Calculated properties

Compound, Space group, Case, Functional, Atomic volume [Å3/atom], observed
rocksalt ZrC, -, -, PBEsol, 13, "volume = 12.98 Å³/atom (298 K, diffraction)"
ZrSiC2, P3m1, -1.5% biaxial strain in the (0001) plane, PBEsol, 13, -
(H3O)PbI3, R3, -, PBE, 32, -
Ge2Ga2Se5, P-3m1, -, LDA, 21, -
RbLiCl2, Cmcm, -, r2SCAN+rVV10, 24, -
CdCl2·H2O, Pnma, -, r2SCAN+rVV10, 16, -
AgInS2, R-3m, -, r2SCAN, 20, volume = 19.76 Å³/atom (diffraction)
CdNi2O4, I41/amd, -, r2SCAN+U+rVV10, 11, -
FeOF, Amm2, -, r2SCAN+rVV10, 12, -
TiAl3, P4/mmm, -, r2SCAN, 16, -
HfNiGa, P-62m, -, r2SCAN, 15, -
Nb3ZrN4, P-6m2, -, SevenNet-0 (machine-learned potential), 11, -
TiAgCu2, I-4m2, -, PBE, 15, -
MnPdAs, P4/nmm, -, PBE, 16, -
CsCu3Se3, Pm-3n, -, r2SCAN, 23, -
Ca2EuSbO6, R3, -, r2SCAN, 14, -
wurtzite ZnO, P63mc, under uniaxial strain of +1.5% in the [0001] direction, WC, 12, "unstrained ZnO (P63mc): volume = 11.90 Å³/atom (293 K, diffraction)"
Pb2GeSiO8, I-4, -, PBEsol, 11, -
Li2MgPdO3, Pmmm, -, r2SCAN, 10, -
SrV2O6, C2/m, -, r2SCAN+rVV10, 12, SrV2O6 (Pnma): volume = 12.49 Å³/atom (diffraction)
Ga, Cmce, -, r2SCAN, 19, volume = 19.47 Å³/atom (diffraction)
BeTe, F-43m, under uniaxial strain of -2% in the [111] direction, GFN1-xTB (tight binding), 21, -
AcI3, P63/m, -, r2SCAN+rVV10, 42, -
MoCu, P4/mmm, -, MACE-MPA-0 (machine-learned potential), 14, -
TaW2, I4/mmm, -, PET-OMAD-S (machine-learned potential), 16, -
WC-type TaN, -, -, PBEsol, 11, volume = 10.78 Å³/atom (diffraction)
YTlTe2, R-3m, -, LDA, 32, -
rutile SnO2, -, -, PET-OMAD-S (machine-learned potential), 12, volume = 11.92 Å³/atom (diffraction)
NbCo3B2, P6/mmm, -, PBE, 10, -
cubic AlP, -, -, GFN1-xTB (tight binding), 21, -
KFe2Se3, Cmcm, -, r2SCAN+rVV10, 25, -
Cr(OH)2, P1, -, r2SCAN, 9, -